Simulation summary

Calculations on MgSHCl in P6_3mc, #186 with r2SCAN+rVV10 yield a volume per atom of 18.5 Å3/atom. With DFT (PBEsol), we obtain for the Ru-Cu-Ni-Al compound RuCuNiAl3 in P3m1, #156 a volume per atom of 12.6 Å3/atom. With DFT (r2SCAN), we obtain for hexagonal Ho2O3 a volume per atom of 13.2 Å3/atom. As measured, Ho2O3 (Ia-3) has a volume of 14.80 Å³/atom (diffraction). Calculations on CuAu-ordered Ga2PAs in P-4m2, #115 ((001)-plane biaxial strain: +2%) with DFT (LDA) yield a volume per atom of 21.5 Å3/atom. Calculations on the Sr-Mg-Ag compound SrMg2Ag in Cmcm, #63 with DFT (r2SCAN) yield a volume per atom of 27.1 Å3/atom. Calculations on TiHfS3Se in Pm, #6 ((100)-plane biaxial strain: +1.5%) with rev-vdW-DF2 yield a volume per atom of 21.6 Å3/atom. Calculations on Cs3MoF8 (cesium molybdenum fluoride) in I-42m, #121 with r2SCAN+U yield a volume per atom of 19.1 Å3/atom. Calculations on ScCo5P2 (scandium cobalt phosphide) in Immm, #71 with DFT (r2SCAN) yield a volume per atom of 11.9 Å3/atom. Calculations on Mg2CuF8 (magnesium copper fluoride) in C2/m, #12 with DFT (PBEsol) yield a volume per atom of 11.0 Å3/atom. With PET-OMat-S (machine-learned potential), we obtain for the Cr-Au compound CrAu7 in P4/mmm, #123 a volume per atom of 17.6 Å3/atom. With DFT (r2SCAN), we obtain for B2 RuSc in Pm-3m, #221 a volume per atom of 16.3 Å3/atom. In experiments on it, the volume is 16.43 Å³/atom (diffraction). Calculations on Sn3Ge8Pb in P3m1, #156 ((11-20)-plane biaxial strain: -1.5%) with DFT (r2SCAN) yield a volume per atom of 26.7 Å3/atom. With r2SCAN+rVV10, we obtain for MgSbTe in Cm, #8 a volume per atom of 32.4 Å3/atom. With PET-MAD-S 1.6 (machine-learned potential), we obtain for Ra2PbTeO6 in Fm-3m a volume per atom of 17.0 Å3/atom. With r2SCAN+rVV10, we obtain for RbHoCdSe3 (rubidium holmium cadmium selenide) in Cmcm, #63 a volume per atom of 29.1 Å3/atom. Calculations on LiBaNpN3 (lithium barium neptunium nitride) in Cmcm, #63 with DFT (r2SCAN) yield a volume per atom of 14.8 Å3/atom.